Simulation summary

Q: What does r2SCAN give for MgCd2Hg2S5 (I-4m2)?
A: The directionally averaged hole effective mass (harmonic mean) is 0.326 m₀.

Task: estimate the r2SCAN+rVV10 result for VOF3 (No. 14).
Answer: overall nucleus-to-nucleus thickness of the 2D sheet 4.07 Å, bulk interlayer spacing 5.73 Å and shortest interatomic distance between layers 2.72 Å

Q: What does HSE06 give for the (111) surface of BaLa2Cr2TiO9 (Cmmm) (ending in O (out of LaCrO) over half a plane of O, BaTi (out of BaTiO) and 2 O, from the bulk band edges)?
A: The surface electron affinity is 1.91 eV.

Q: What does HSE06 give for Sc5NiAg4 (No. 123)?
A: The wavenumber of the lowest-lying optical phonon at the Brillouin zone centre (negative if imaginary) is 46.60 cm⁻¹.

Q: What does r2SCAN give for Sr2CaPt4Ge3 (No. 115)?
A: The DOS at the Fermi level (SOC included) is 0.52 per eV per atom.

Task: estimate the r2SCAN + SOC result for electron carriers in rucklidgeite (PbBi2Te4) (remark: The undoped crystal's own electrons and holes change the coefficient by 10 μV/K or more up to 10¹⁸ per cm³ at 300 K, up to 10¹⁹ at 600 K and up to 10²⁰ at 900 K, and the second set's often at heavier doping and lower temperature too. Those values, of which some even have their sign reversed, hang on the gap, and on giving electrons and holes the same relaxation time. r2SCAN usually makes a gap too narrow. HSE06 gives these bands a gap of 0.11 eV).
Answer: highest power factor normalised by the relaxation time at room temperature with a Seebeck coefficient of magnitude no less than 100 microvolts per K 3.4 ×10¹⁰ W/(m K² s) and highest power factor normalised by the relaxation time at 600 K with a Seebeck coefficient of magnitude no less than 100 microvolts per K 6.1 ×10¹⁰ W/(m K² s)

Task: estimate the r2SCAN result for AgCuAl2S4 (No. 121) (600 K).
Answer: κL 1.6 W/(m K), lattice contribution to thermal conductivity in the isotopically pure limit 1.6 W/(m K), lattice thermal conductivity κL for 100 nm grains 1.3 W/(m K), lattice thermal diffusivity αL 0.79 mm²/s, isochoric volumetric heat capacity 2.03 MJ/(m³ K) and heat-capacity-weighted anharmonic linewidth (% of frequency) 7.4

Task: estimate the r2SCAN result for YMgCuP2 (No. 156).
Answer: cV(298 K) 0.472 J g⁻¹ K⁻¹

Q: What does PBEsol give for Na4SnSe4 (001) (No. 114) (3.6 Å slab)?
A: The calculated direct band gap is 1.931 eV.

Q: What does r2SCAN, from the optical spectrum give for LaMg4Zn2 (No. 136)?
A: The intraband plasma frequency is 3.42 eV.

Task: estimate the r2SCAN+rVV10 result for the CuAl2(110)/RuGa2(010) interface (remark: this method failed a lab check: work of separation).
Answer: work of separation (WoS) 3.25 J m-2

Task: estimate the r2SCAN + SOC result for p-type conduction in BaSrAuSb (No. 216) (remark: The undoped crystal's own electrons and holes change the coefficient by 10 μV/K or more up to 10¹⁹ per cm³ at 900 K, and the second set's often at heavier doping and lower temperature too. Those values hang on the gap, and on giving electrons and holes the same relaxation time. r2SCAN usually makes a gap too narrow. HSE06 gives these bands a gap of 0.85 eV).
Answer: highest power factor normalised by the relaxation time at room temperature with a Seebeck coefficient of magnitude no less than 100 microvolts per K 23 ×10¹⁰ W/(m K² s)

Q: What does r2SCAN give for Rb2CrF6 (No. 139)?
A: The critical strain at the ideal tensile strength is 24 % and the ideal tensile strength along ⟨100⟩ is 2.74 GPa.

Task: estimate the r2SCAN + SOC result for electron carriers in NaZn4As3 (No. 166) (remark: The undoped crystal's own electrons and holes change the coefficient by 10 μV/K or more up to 10¹⁹ per cm³ at 600 K and up to 10¹⁹ at 900 K, and the second set's often at heavier doping and lower temperature too. Those values hang on the gap, and on giving electrons and holes the same relaxation time. r2SCAN usually makes a gap too narrow. HSE06 gives these bands a gap of 0.66 eV).
Answer: max. power factor/τ (T = 300 K) 22 ×10¹⁰ W/(m K² s), max. power factor/τ (T = 600 K) 55 ×10¹⁰ W/(m K² s) and max. power factor/τ (T = 900 K) 88 ×10¹⁰ W/(m K² s)

Q: What does r2SCAN+U give for Magnéli phase V8O15?
A: The total magnetic moment per atom is 0.43 μ_B/atom.

Q: What does HSE06+D3 give for orthorhombic SnSe (No. 62)?
A: The calculated band gap Eg is 0.81 eV.
In experiments on SnSe (Pnma), the band gap is 0.86 eV (Pnma, 300 K, indirect).

Task: estimate the r2SCAN result for zircon GdVO4.
Answer: me* 1.30 m₀

Task: estimate the r2SCAN result for Ba2Pt3AuIn4 (No. 115).
Answer: interband imaginary permittivity ε″ at 3 eV 7.2 and interband imaginary permittivity ε″ at 5 eV 5.0

Q: What does r2SCAN give for EuAsO2Br (P21/m)?
A: The E above hull is 78 meV/atom, the cohesion energy is 4.43 eV atom⁻¹ and the D_calc is 5.45 g/cm^3.

Task: estimate the vdW-DF2 result for CuAlSeTe (I212121).
Answer: V/N 27.3 Å3/atom

Task: estimate the r2SCAN result for anti-ThCr2Si2-type Er2BiO2 (No. 139).
Answer: compression modulus 81 GPa

Q: What does r2SCAN+rVV10 give for RbCO2N5 (Cc)?
A: The D_calc is 2.56 g/cm^3, the energy above the convex hull of competing phases is 612 meV/atom and the cohesion energy is 4.43 eV atom⁻¹.

Q: What does r2SCAN give for Sr2NiH5 (No. 107)?
A: The mean atoms-in-molecules (AIM) charge on Sr is 1.45 e, the mean atoms-in-molecules (AIM) charge on Ni is -0.01 e and the mean atoms-in-molecules (AIM) charge on H is -0.58 e.

Q: What does PBEsol give for TaNb4Ru5 (No. 10)?
A: The average DOS within approximately ±0.2 eV of the Fermi level is 0.665 states/eV per atom.

Q: What does r2SCAN+U give for Cu2Te2O5Br2 (No. 81)?
A: The total magnetic moment per atom is 0.00 μ_B/atom.

Task: estimate the r2SCAN result for Pt2RhIn (No. 123).
Answer: electric field gradient Vzz at Rh -2.78 ×10²¹ V/m², asymmetry parameter η of the Rh EFG tensor 0.00, electric field gradient Vzz at In 1.78 ×10²¹ V/m², asymmetry parameter η of the In EFG tensor 0.00, magnitude of the In quadrupole coupling constant 33.3 MHz and frequency of the uppermost In NQR line 5.55 MHz

Q: What does r2SCAN give for RbY(SeO3)2 (No. 62)?
A: The compression modulus is 29 GPa.

Task: estimate the r2SCAN+rVV10 result for TlNdO3 (10-17) (No. 148) (remark: perhaps lowered by a distortion).
Answer: specific surface energy 1.00 J m-2

Task: estimate the r2SCAN+rVV10 result for non-crystalline Ti0.62Ge0.27Zr0.11O2 (remark: a learned potential made the glass).
Answer: constant-volume specific heat (harmonic approximation, 500 K) 0.715 J g⁻¹ K⁻¹ and constant-volume specific heat (harmonic approximation, 600 K) 0.743 J g⁻¹ K⁻¹

Task: estimate the r2SCAN with HSE06 band edges result for the interface between RhSb and InGaP2(001) (remark: this method failed its lab check).
Answer: n-type Schottky barrier height 0.93 eV and p-type Schottky barrier height 0.80 eV

Q: What does MACE-MPA-0 (machine-learned potential) give for gupeiite (Fe3Si) (uniaxially strained by -3.6% along [110])?
A: The V/N is 11.1 Å3/atom.
In experiments on unstrained Fe3Si (Fm-3m), the volume is 11.24 Å³/atom (diffraction).

Task: estimate the r2SCAN+rVV10 result for Bi2SbSe4 (No. 12).
Answer: interband imaginary permittivity ε″ at 0.5 eV 7.7, interband imaginary permittivity ε″ at 0.75 eV 7.9, interband imaginary permittivity ε″ at 1 eV 12, interband imaginary permittivity ε″ at 1.25 eV 16, interband imaginary permittivity ε″ at 1.5 eV 14 and interband imaginary permittivity ε″ at 2 eV 16